Simulation summary

| Compound | Symmetry | System | experiment | Method | Remark | Result |
|---|---|---|---|---|---|---|
| BiSBr | Pnma | - | formation enthalpy -168 kJ/mol, or -0.581 eV per atom (at 298 K, from decomposition pressures) | DFT-PBE | - | formation energy from the elements -0.55 eV/atom |
| RuCuAl2 | P4/mmm, #123 | - | - | revPBE | - | density of states N(E) averaged over approximately E_F ± 0.2 eV 0.302 states/eV per atom; average v_F 6.497 10⁵ m/s |
| anti-CdI2-type Ta2C | - | - | - | r²SCAN+rVV10, for the best-conducting or the mean polarisation | - | lowest plasmon energy for the most conductive or the average polarisation 22.70 eV |
| molysite (FeCl3) | R-3, #148 | two-dimensional crystal, 2L | - | optB88-vdW | not the ground state | cleavage energy 0.31 J/m2 |
| Be2SiC2 | P42/nmc, #137 | - | - | DFT-r2SCAN | - | formation energy from the elements -0.11 eV/atom |
| HfCoP | Pnma, #62 | - | - | DFT-PBE | - | ρ 10.89 g/cm3; cohesive energy 6.09 eV/atom; electronic density of states at the Fermi level N(E_F) 0.12 per eV per atom |
| CuO | P63mc | - | CuO (monoclinic, C2/c): formation enthalpy -157.3 kJ/mol, or -0.8152 eV/atom | MACE-MPA-0 (machine-learned potential) | - | formation energy from the elements -0.57 eV/atom |
| NiZr2S4 | Pm, #6 | - | - | DFT-r2SCAN | - | ρ 4.51 g/cm3; energy above the convex hull of competing phases -22 meV atom⁻¹; cohesive energy 5.55 eV/atom |
| Li5Ga4 | P-3m1, #164 | - | density 3.8 g/cm³ (trigonal, X-ray diffraction) | DFT-r2SCAN | - | ρ 3.91 g/cm3; energy above the convex hull of competing phases -8 meV atom⁻¹; cohesive energy 2.50 eV/atom; electronic density of states at the Fermi level N(E_F) 0.14 per eV per atom |
| ScH2 | Pnma | - | ScH2 (CaF2 type, Fm-3m): density 2.851 g/cm³ (298 K) | DFT-r2SCAN | - | ρ 2.97 g/cm3; energy above the convex hull of competing phases 199 meV atom⁻¹; electronic density of states at the Fermi level N(E_F) 0.34 per eV per atom |
| A-type La2O3 | - | - | density 6.51 g/cm³ (approximate), cohesive energy 7.052 eV per atom (heats of formation) | DFT-r2SCAN | - | ρ 6.59 g/cm3; energy above the convex hull of competing phases -448 meV atom⁻¹; cohesive energy 6.96 eV/atom |
| Rb2ZnO2 | Cmcm, #63 | gap: HSE06, wavelength: 589, thickness: 500 | - | DFT-r2SCAN | - | theoretical Kane energy parameter of the lowest vertical band-to-band transition 0.69 eV |
| ZrTaC2 | P-6m2, #187 | at the lattice parameters of ZrWC2 | - | DFT-r2SCAN | - | ρ_ab (phonon-limited, 300 K) 72.05 μΩ cm; ρ_c (phonon-limited, 300 K) 46.97 μΩ cm; λ_ep 1.498; electron MFP at 300 K 1.983 nm |
| ThSe2S | Pnma, #62 | - | - | DFT-r2SCAN | - | formation energy from the elements -1.67 eV/atom |
| Ta2NbWC4 | P3m1, #156 | - | - | DFT-PBE | - | density of states N(E) averaged over approximately E_F ± 0.4 eV 0.254 states/eV per atom |
| SiO2 | I-42d | - | SiO2 (amorphous): shear modulus 30 GPa (quartz fiber), Young's modulus 73 GPa (bulk) | DFT-r2SCAN | - | shear modulus of elasticity 32 GPa; Young's modulus (Y) 68 GPa |
| normal spinel MgAl2O4 | - | - | - | DFT-HSE06 | - | theoretical minimum direct energy gap 7.19 eV |
| TaMoS4 | Pmmn, #59 | two-dimensional crystal, layer count 1 | - | DFT (LDA) | - | cleavage energy 0.39 J/m2 |
| AgBiS2 | R-3m, #166 | - | - | DFT-PBEsol | - | theoretical minimum direct band gap 1.840 eV |
| ZnSe | Cmc21, #36 | - | ZnSe (F-43m): band gap 2.58 eV (298 K, direct) | GLLB-SC | - | theoretical band-gap energy 2.41 eV |
| GeP | C2/m, #12 | two-dimensional crystal, 2L | - | PBE+D3(BJ) | - | cleavage energy 0.55 J/m2 |
| SbAlP2 | P3m1, #156 | - | - | DFT-PBEsol | - | softest optical mode frequency at q = 0 (negative if unstable) 37.92 cm⁻¹ |
| rock-salt SrS | Fm-3m | at 6 GPa | - | PET-OMat-S (machine-learned potential) | - | mean phonon thermal conductivity κ_ph at a temperature of 300 K 21.80 W/m-K; mean phonon thermal conductivity κ_ph at 300 K, excluding phonon-isotope scattering 22.14 W/m-K |
| Mn2SiO5 | C2/c | - | - | DFT-r2SCAN | - | theoretical minimum direct energy gap 0.60 eV |
| Cs3Cm2Br9 | P-3m1, #164 | - | - | r²SCAN+rVV10 | - | ρ 5.08 g/cm3; energy above the convex hull of competing phases 23 meV atom⁻¹; cohesive energy 3.79 eV/atom |
| GaP | R-3m, #166 | indium-for-gallium substitution, substituted fraction x = 1/26 | - | WC | doubtful: it includes the strain energy of another functional's geometry | substitution energy 0.41 eV |
| SnSi3 | P-4m2, #115 | -2.4% [100] uniaxial strain, lateral dimensions fixed | - | DFT-HSE06 | - | theoretical minimum direct band gap 0.778 eV |
| BeZnS2 | R3m, #160 | uniaxially strained by +1% along [0001] | - | DFT-PBEsol | - | softest optical mode frequency at q = 0 (negative if unstable) 110.8 cm⁻¹; mean phonon thermal conductivity κ_ph at a temperature of 300 K 26.78 W/m-K; basal-plane (⊥ c) lattice thermal conductivity at T = 300 K 28.91 W/m-K; lattice thermal conductivity κ_L along c at 300 K 22.54 W/m-K; mean phonon thermal conductivity κ_ph at 300 K, excluding phonon-isotope scattering 29.02 W/m-K |
| MgHg3Zn2S6 | P3m1, #156 | uniaxially strained by -1.5% along [0001] | - | DFT-PBE | - | mean lateral strain ε_lat 0.479 % |
| RhZnSb | Pnma, #62 | - | - | DFT-PBEsol | - | ρ 8.72 g/cm3; electronic density of states at the Fermi level N(E_F) 0.63 per eV per atom |
| Zr2Ti2NbN5 | C2/m, #12 | (1 0 0) slab, t_film = 4.5 Å | - | DFT-PBEsol | - | density of states N(E) averaged over approximately E_F ± 0.2 eV 0.652 states/eV per atom |
| SrMg2N2 | P-3m1, #164 | uniaxially strained by +1.6% along [11-20] | - | DFT-PBEsol | without LO-TO splitting | ω_max(Γ) 485 cm⁻¹ |